DFT results

Crystal; Symmetry; System; Functional; Electronic specific-heat coefficient γ [mJ/(mol K²)]; experiment
CoGaGe; P4/nmm; +1.2% biaxial strain in the (001) plane; PBEsol+DMFT; 6.753; -
Ga5 Ru1 Y1; P4/mmm, No. 123; -; PBEsol+DMFT; 5.621; -
Al4 Pt2 Ru1; R-3m, No. 166; -; PBEsol+DMFT; 4.571; -
In1 N2 V7; P4/mmm, No. 123; -; PBEsol+DMFT; 35.34; -
RhPt4Al5; P4/m; (110) surface, 4.8 Å film; PBEsol+DMFT; 10.57; -
N5 Nb4; I4/m, No. 87; -; PBEsol+DMFT; 4.392; -
delafossite PdCoO2; -; strained +1.5% in shear between [1-100] and [0001]; PBEsol+DMFT; 1.444; unstrained PdCoO2 (R-3m): Sommerfeld coefficient 1.28 mJ/(mol K²)
(100)-oriented Cr1 Hf1 N1 surface; P4/nmm, No. 129; film thickness 6.2 Å; PBEsol+DMFT; 9.285; -
Cu1 Nd2 O4; I4/mmm, No. 139; lattice fixed to that of Dy2CuO4; PBEsol+DMFT; 2.926; -
Hf3V2C3N2; I4/mmm; -; PBEsol+DMFT; 14.79; -
Mo3VSe3Te5; P3m1; at 6 GPa; PBEsol+DMFT; 21.94; -
(100)-oriented Ni2 Sb2 Sr1 surface; P4/nmm, No. 129; film thickness 4.5 Å; PBEsol+DMFT; 15.565; -
VMoPt4; Pmmm; -; PBEsol+DMFT; 11.904; -
Cr5Cu; P2/m; -; PBEsol+DMFT; 16.440; -
Ga1 Ni1 Zn1; P42/mmc, No. 131; -; PBEsol+DMFT; 2.652; -
Bi1 In1 Pd4 Sb2; P1, No. 1; -; PBEsol+DMFT; 6.248; -